Simulation summary

With DFT (r2SCAN), we obtain for Al3P2Bi (P-4m2) a volume of 24 Å³/atom. With HSE06@PBE, we obtain for ordered Al0.5Ga0.5N (P3m1) (+2.4% uniaxial strain along [0001]) a calculated band gap of 4.0 eV. With DFT (r2SCAN), we obtain for LaCoSb (Cmcm) a states at Fermi level with spin-orbit coupling of 0.71 per eV per atom. Calculations on EuGa2Si2O8 (P-3) with DFT (r2SCAN) yield a rms displacement along one axis at 0 K (Eu) of 0.039 Å, a rms displacement along one axis at 0 K (Ga) of 0.038 Å, a rms displacement along one axis at 0 K (Si) of 0.042 Å and a rms displacement along one axis at 0 K (O) of 0.061 Å. With DFT (r2SCAN), we obtain for ScMn3Pt4 (Pmma) a formation energy of -0.9 eV/atom. With HSEsol, we obtain for Sn16PbCd7Mg8P32 (P-4) a calculated band gap with spin-orbit coupling of 0.70 eV, a density of 4.25 g/cm³ and an energy above competing phases of 31 meV/atom. Calculations on Cu4Ag2Pt (I4/mmm) with DFT (PBEsol) yield a lowest optical phonon at the zone centre (negative if imaginary) of 38.24 cm⁻¹, a resistivity from phonons at 300 K (in the basal plane) of 5.826 μΩ cm, a resistivity from phonons at 300 K (along c) of 5.340 μΩ cm, an electron-phonon coupling constant λ of 0.175 and an electrons' mean free path at 300 K of 20.90 nm. With r2SCAN+rVV10, we obtain for amorphous Hf71Al29 oxynitride with 49% N (remark: a learned potential made the glass) a density of 8.519 g/cm³, a Young's modulus of 175.379 GPa, a mean coordination of the cations of 5.453, a mean bond length of 2.074 Å and a formation energy of -2.582 eV/atom. With DFT (r2SCAN), we obtain for TiIn2CaO6 (R3) a bulk over shear modulus of 2.57, a longitudinal sound speed of 6.72 km/s, a transverse sound speed of 3.40 km/s, a mean sound speed of 3.81 km/s, a Debye temperature of 490 K and a minimum lattice thermal conductivity of 1.4 W/(m K). Calculations on wurtzite BeO (P6_3mc) (-0.75% uniaxial strain along [0001]) with DFT (PBEsol) yield a lowest optical phonon at the zone centre (negative if imaginary) of 325.7 cm⁻¹, a mean lattice thermal conductivity at 300 K of 376.9 W/(m K), a lattice thermal conductivity across the c axis at 300 K of 375.9 W/(m K), a lattice thermal conductivity along the c axis at 300 K of 379.1 W/(m K) and a mean lattice thermal conductivity at 300 K with a single isotope of each element of 384.8 W/(m K). Experiment gives unstrained BeO (P63mc) a thermal conductivity of 370 W/(m K) (300 K). Experiment gives unstrained BeO (alpha, P63mc) a thermal conductivity of 272 W/(m K) (300 K). Experiment gives unstrained BeO (bromellite, P63mc) a thermal conductivity of 370 W/(m K) (in the basal plane). With DFT (r2SCAN), we obtain for Al2Cu2Se3S (C2) (remark: signs depend on the cell's orientation) a second-harmonic coefficient (d22) of 3.83 pm/V. With r2SCAN+rVV10 with HSE06 band edges, we obtain for 1L-LaOCl/1L-MoTeS an electron barrier from the lower sheet into the upper of 2.59 eV. With DFT (r2SCAN), we obtain for Al2Ir2NiTi2Mg (P-4m2) a mean Bader basin volume (Mg) of 5.1 Å³, a mean Bader basin volume (Ti) of 9.8 Å³, a mean Bader basin volume (Ni) of 14.2 Å³, a mean Bader basin volume (Ir) of 30.7 Å³ and a mean Bader basin volume (Al) of 7.1 Å³. Calculations on ZnMg2S3 (Cc) with DFT (r2SCAN) yield an electron Frohlich coupling of 0.789, an electron polaron binding of 39 meV, an electron polaron mass of 0.30 m_e, a hole Frohlich coupling of 1.86, a hole polaron binding of 93 meV and a hole polaron mass of 1.8 m_e. With DFT (r2SCAN), we obtain for a randomly mixed alloy of Cr0.25Zr0.75B2 (P6/mmm) a volume of 10 Å³/atom. With DFT (r2SCAN), we obtain for CrHo3B7 (010) (Cmcm) (top layer 2 B, then Ho) a work function of 3.3 eV.